First-principles data

Task: estimate the PBEsol+DMFT at 600 K, paramagnetic result for La3Ti2O7 (I4/mmm, tetragonal) (double counting: following, kelvin: 600).
Answer: DMFT bandgap Eg in the PM phase 0.0 eV, DFT+DMFT mass enhancement factor 1.4, Sommerfeld coefficient γ per formula unit from DMFT 18.1 mJ/(mol K²), DMFT long-time local moment along one axis in the paramagnetic state, maximum over sites 0.3 Bohr magnetons and largest instantaneous local magnetic moment along one axis from DMFT 1.35 Bohr magnetons

Task: estimate the DFT-HSE06 result for Pb4TeSe3 (Pm-3m) (remark: doubtful: it includes the strain energy of another functional's geometry).
Answer: formation energy referenced to the Fm-3m phases of PbSe and PbTe 25.89 meV/atom

Q: What does DFT-r2SCAN give for ScZrGe (P4/nmm)?
A: The enthalpy of formation is -0.75 eV per atom.

Task: estimate the DFT-PBE result for Li5CuO2(O2)2 (C2/m, monoclinic).
Answer: density ρ 3.02 g/cc, energy relative to the most stable decomposition products 59 meV/atom, atomization energy per atom 3.80 eV per atom and D(EF) 0.37 per eV per atom

Experimentally, AlN (P63mc) at ambient pressure has a volume of 10.43 Å³/atom (diffraction).
Task: estimate the DFT-r2SCAN result for AlN (at a pressure of 4.5 GPa).
Answer: V/N 10.2 Å^3/atom

Task: estimate the DFT-r2SCAN result for Ba2MgMoO6 (Fm-3m, cubic).
Answer: enthalpy of formation -2.89 eV per atom

Q: What does PBEsol, of the electrons alone, at long wavelengths give for K2NbSbO6 (Fm-3m, cubic)?
A: The refractive index n is 2.216 and the birefringence Δn is 0.000.

As measured, unstrained Sn (Fd-3m) has a density of 5.7 g/cm³ (less dense allotrope).
Task: estimate the DFT-r2SCAN result for alpha-Sn (Fd-3m) (+1.6% biaxial strain in the (110) plane).
Answer: density ρ 5.445 g/cc, average distance from each atom to its closest neighbor 2.857 Å, minimum first-shell distance around Sn 2.857 Å, longest Sn–neighbour distance in the first coordination sphere 2.874 Å and perpendicular strain ε⊥ along the (110) normal -0.981 %

Task: estimate the RPBE result for UMnSbN (P4/nmm, tetragonal) (compare: mixture).
Answer: Eg (RPBE) 0.00 eV

Q: What does PET-OMAD-S (machine-learned potential) give for half-Heusler MgAgSb (at a pressure of 6 GPa)?
A: The K0 is 90 GPa.

Q: What does RPBE give for ordered Sn0.5Si0.5C (P3m1, trigonal)?
A: The theoretical Eg (direct) is 1.614 eV.

Experiment gives K2Ti6O13 (C2/m) a band gap of 3.5 eV (powder).
Task: estimate the r²SCAN+rVV10 result for jeppeite (K2Ti6O13) (C2/m, monoclinic).
Answer: theoretical energy gap 3.31 eV

Q: What does DFT-r2SCAN give for CsBaLuF6 (R3, rhombohedral) (remark: without LO-TO splitting)?
A: The highest phonon wavenumber at q = 0 (without LO–TO splitting) is 515 cm^-1.

Q: What does DFT-PBEsol give for ZnCdSeTe (Pmm2, orthorhombic)?
A: The shear modulus (VRH average) is 18.97 GPa, the modulus of elasticity (Hill average) is 50.63 GPa, the Poisson's ratio from the Hill-averaged bulk and shear moduli is 0.335, the longitudinal sound speed in the polycrystalline material is 3.659 km s⁻¹ and the polycrystalline transverse sound velocity is 1.825 km s⁻¹.

Q: What does DFT-r2SCAN give for ZrNi3B2 (P6/mmm)?
A: The maximum atomic magnetic moment μ_max is 0.33 Bohr magnetons, the saturation magnetisation μ_0M_s is 0.28 T, the absolute value of the spin polarization at EF is 34 % and the energy advantage of parallel spin alignment over the best alternative arrangement is 7.5 meV per magnetic atom.

Q: What does DFT-PBE give for CsCl-type CaPd?
A: The net magnetic moment μ is 0.00 μB per atom.